Computed values

Formula; Space group; Case; Method; Mean atomic volume [Å3/atom]; experiment
HgZn(AsO4)(OH); Pnma; -; r2SCAN meta-GGA; 12; volume = 11.56 Å³/atom (295 K, diffraction)
CdIn2GeAs4; I-42m; -; r²SCAN+rVV10; 27; -
Mn2Zn5Ga; Pbam; -; PET-OMat-S (machine-learned potential); 14; -
Ni4Cu4GaAl7; P4/mmm; -; r2SCAN meta-GGA; 12; -
LiZnNiF6; P42nm; -; r²SCAN+U; 10; -
V5Ru6Zn; Immm; -; r2SCAN meta-GGA; 13; -
Mo2VSi2; P4/mbm; -2.4% (001) biaxial strain; PET-MAD-S 1.6 (machine-learned potential); 14; -
C16H16O4S; P-1; -; r²SCAN+rVV10; 9; -
HgTe; F-43m; -; Stillinger-Weber (force field); 34; volume = 33.85 Å³/atom (diffraction)
K3InNp2O9; P-3m1; -; r2SCAN meta-GGA; 15; -
CsUF6; R-3; -; SevenNet-0 (machine-learned potential); 21; volume = 19.58 Å³/atom (diffraction)
Ti3ZrBi2P2; P-6m2; at 10 GPa; MACE-MPA-0 (machine-learned potential); 18; -